{"formula": "LaCo2Si", "sg": "P63/mmc", "xc": "DFT (r2SCAN)", "volume magnetization μ_0M [T]": 0.44, "P(E_F) [%]": -48}
{"formula": "CsLa2CuSeS3", "sg": "Cmcm", "xc": "r2SCAN+rVV10", "V_zz at the Se nucleus [×10²¹ V/m²]": 11.5, "EFG asymmetry (Se)": 0.76}
{"formula": "Na₄Al₃Ge₃O₁₂Br", "sg": "P4̄3n, No. 218", "xc": "DFT (r2SCAN)", "average phonon frequency of the Na atoms [cm⁻¹]": 184, "average phonon frequency of the Al atoms [cm⁻¹]": 488, "average phonon frequency of the Ge atoms [cm⁻¹]": 307, "average phonon frequency of the O atoms [cm⁻¹]": 484, "average phonon frequency of the Br atoms [cm⁻¹]": 75}
{"formula": "φ-AgIn₂", "xc": "hybrid DFT (HSE06)", "V/N [Å³/atom]": 23, "observed": "volume = 22.17 Å³/atom (diffraction)"}
{"formula": "Ca2As", "sg": "I4/mmm", "case": "(001) surface", "xc": "DFT (r2SCAN)", "surface energy σ [J m⁻²]": 0.7}
{"formula": "SrPt₂ZnGa₂", "sg": "P3̄m1, No. 164", "xc": "DFT (r2SCAN)", "ΔE_f [eV atom⁻¹]": -0.8}
{"formula": "Yb8Si11", "sg": "Imm2", "case": "(013) surface, ending in Yb over Yb and Si", "xc": "DFT (r2SCAN)", "electron work function [eV]": 3.5}
{"formula": "C12H24N3O12Sm", "sg": "R3", "xc": "r2SCAN+rVV10", "remark": "4f levels left out", "hull distance [meV/atom]": 89, "mass per unit volume [g/cm3]": 2.09}
{"formula": "Pt4GaSi", "sg": "P4/mmm", "xc": "DFT (r2SCAN)", "avg. Bader vol. (Pt) [Å³]": 19.5, "avg. Bader vol. (Ga) [Å³]": 9.6, "avg. Bader vol. (Si) [Å³]": 7.5}
{"formula": "GdNiAl", "sg": "P6̄2m, No. 189", "xc": "DFT (r2SCAN)", "net magnetic moment μ [μB/atom]": 2.4}
{"formula": "TlS3Cl", "sg": "P-1", "xc": "r2SCAN+rVV10", "electron effective mass at 26° from [111̄] [m0]": 0.90, "electron effective mass at 5° from [011] [m0]": 1.1, "electron effective mass at 25° from [101] [m0]": 2.4}
{"formula": "chromium tetraboride", "sg": "Immm, No. 71", "case": "-1.6% uniaxial strain along [100]", "xc": "hybrid DFT (HSE06)", "lowest optical-branch frequency at the BZ center (negative for an imaginary mode) [cm⁻¹]": 392.6}